Simulation summary

optB86b-vdW gives C54 Ge2Ti (+1% (001) biaxial strain) an atomic volume of 16.4 Å3/atom. Experiment gives unstrained Ge2Ti (Fddd) a volume of 15.97 Å³/atom (diffraction).
r2SCAN predicts that the V-Ni-Zn compound VNi2Zn (space group Fm-3m, No. 225) has an atomic volume of 11.7 Å3/atom.